{"compound": "Cd1 Cs1 In1 Te3", "space_group": "C2/c", "method": "PBE", "lattice parameter a [Å]": 12.850, "unit cell dimension b [Å]": 12.850, "cell length c [Å]": 24.929, "unit-cell angle β [°]": 97.41}
{"compound": "Ag2SiTe3", "space_group": "Cm", "method": "PBEsol", "DOS near EF (about ±0.4 eV) [states/eV per atom]": 0.396}
{"compound": "Ca1 O8 Sr1 W2", "space_group": "I4̄m2", "method": "r²SCAN shifted to the HSE06 gap", "ordinary index no at 589 nm (E ⊥ c)": 1.83, "RI at 589 nm (along c)": 1.92}
{"compound": "Al1 H6 K2 Li1", "space_group": "R3̄m", "system": "Li self-interstitial, chemical potentials set by the host's decomposition products", "method": "r²SCAN with HSE06 band edges", "formation energy in the +1 charge state with the Fermi level at the valence band maximum [eV]": -1.01, "formation energy in the 0 charge state with the Fermi level at the valence band maximum [eV]": 2.58}
{"compound": "O4 Pd2 Rb3", "space_group": "Cmcm", "method": "HSE06", "calculated bandgap [eV]": 0.59}
{"compound": "Ba7 In2 P2", "space_group": "Cmmm", "method": "r2SCAN", "average Bader charge of Ba [e]": 1.05, "average Bader charge of In [e]": -1.70, "average Bader charge of P [e]": -1.97}
{"compound": "monoclinic YNbO₄(221̄)/monoclinic SrGeO₃(101̄)", "method": "r²SCAN+rVV10", "ideal work of separation [J/m^2]": 1.12, "minimum distance across the interface d_min [Å]": 2.00, "potential step due to the interface dipole [eV]": 0.531}
{"compound": "Ag2 Au2 In1", "space_group": "C2/c", "method": "r2SCAN", "V/N [Å³/atom]": 18.2}
{"compound": "Ge1 O5 Ti2", "space_group": "Pnma", "method": "r²SCAN+U", "mass per unit volume [g cm⁻³]": 4.47, "signed distance to the hull of all other phases (positive above) [meV per atom]": 132}
{"compound": "Co1 Sr1 Zn3", "space_group": "Pm3̄m", "method": "r2SCAN", "B0 [GPa]": 65}
{"compound": "monoclinic CaGa₂O₄", "system": "Ca-on-Ga antisite defect, 4e (0.3, 0.1, 0.89)", "method": "r²SCAN with HSE06 band edges", "remark": "further charges may be stable", "E(+/−) - E_VBM [eV]": 1.42, "E_CBM - E(+/−) [eV]": 3.46}
{"compound": "Y4PtZn", "space_group": "F-43m", "system": "(111) surface", "method": "r2SCAN", "γ_surf [J/m^2]": 1.09}
{"compound": "Hf1 Se4 V1", "space_group": "P2₁/m", "system": "two-dimensional crystal, 1L nanosheet", "method": "r²SCAN+D3(BJ)", "net magnetization [μB per atom]": 0.20}
{"compound": "alpha-YSF", "space_group": "P4/nmm", "method": "r2SCAN", "V/N [Å³/atom]": 16.2, "experiment": "YSF (P63/mmc): volume = 19.75 Å³/atom (diffraction)"}
{"compound": "Al1 In1 Mg1 S4", "space_group": "I4̄", "method": "r2SCAN", "remark": "signs depend on the cell's orientation", "piezoelectric constant e14 [C/m2]": 0.25, "piezoelectric constant e15 [C/m2]": 0.01, "piezoelectric constant e31 [C/m2]": 0.01, "piezoelectric constant e36 [C/m2]": 0.29}
{"compound": "Cu1 La1 P2 Pd1", "space_group": "I4̄m2", "method": "r2SCAN", "unscreened free-electron (Drude) plasma energy [eV]": 3.34, "lowest-energy plasmon [eV]": 15.69, "solar energy absorption of an opaque layer [%]": 52, "luminous transmittance of a 10 nm thick film [%]": 27, "spectral width of the indefinite-permittivity range [eV]": 0.00, "average interband ε₂ between 800 and 2500 nm": 20}
{"compound": "AgPN2", "space_group": "I-42d", "method": "r2SCAN", "upper limit of the phonon spectrum [cm⁻¹]": 1131, "maximum longitudinal phonon frequency at the Gamma point [cm⁻¹]": 1131, "average phonon frequency ⟨ω⟩ [cm⁻¹]": 471, "Debye temperature ΘD based on the mean phonon frequency ⟨ω⟩ [K]": 904, "largest phonon band gap [cm⁻¹]": 215, "phonon zero-point energy EZP [meV per atom]": 87.6}
{"compound": "Hf2 S3 Se3 Sn1", "space_group": "P3m1", "system": "+3% isotropic strain within the (0001) plane", "method": "HSE06+D3(BJ)", "calculated bandgap [eV]": 1.12}
{"compound": "TaNbCAs", "space_group": "P-6m2", "system": "Si substituting for As (next to 6 Nb), 1 in 8", "method": "PBEsol", "DOS near EF (about ±0.4 eV) [states/eV per atom]": 0.331}
{"compound": "Mo1 Nb2 Si2", "space_group": "P4/mbm", "method": "r2SCAN", "minimum Si–Si interatomic distance [Å]": 2.42, "shortest Nb–Si distance [Å]": 2.57, "shortest Mo–Si distance [Å]": 2.58}
{"compound": "Ni1 Sn1", "space_group": "P2₁3", "method": "PBEsol+DMFT", "largest paramagnetic-state d-shell local moment at long times [Bohr magnetons]": 0.032, "maximum equal-time d-shell moment [Bohr magnetons]": 0.941, "effective mass enhancement": 1.228}
{"compound": "P2 Zn1", "space_group": "I4₁22", "method": "MN15-L", "electron effective mass [mₑ]": 0.30}
{"compound": "La2YAg2", "space_group": "P4/mbm", "method": "r2SCAN", "unscreened free-electron (Drude) plasma energy [eV]": 2.50, "smallest eigenvalue of the unscreened plasma frequency tensor [eV]": 2.45, "lowest-energy plasmon [eV]": 11.20, "−Re(ε)/Im(ε) at a wavelength of 633 nm": 0.64, "solar energy absorption of an opaque layer [%]": 36, "luminous transmittance of a 10 nm thick film [%]": 39}
{"compound": "Sr2CuGeSi2", "space_group": "Fmmm", "method": "r2SCAN", "second-order elastic constant C11 [GPa]": 166, "second-order elastic constant C12 [GPa]": 22.0, "second-order elastic constant C13 [GPa]": 31.8, "second-order elastic constant C22 [GPa]": 107, "second-order elastic constant C23 [GPa]": 20.0, "second-order elastic constant C33 [GPa]": 169}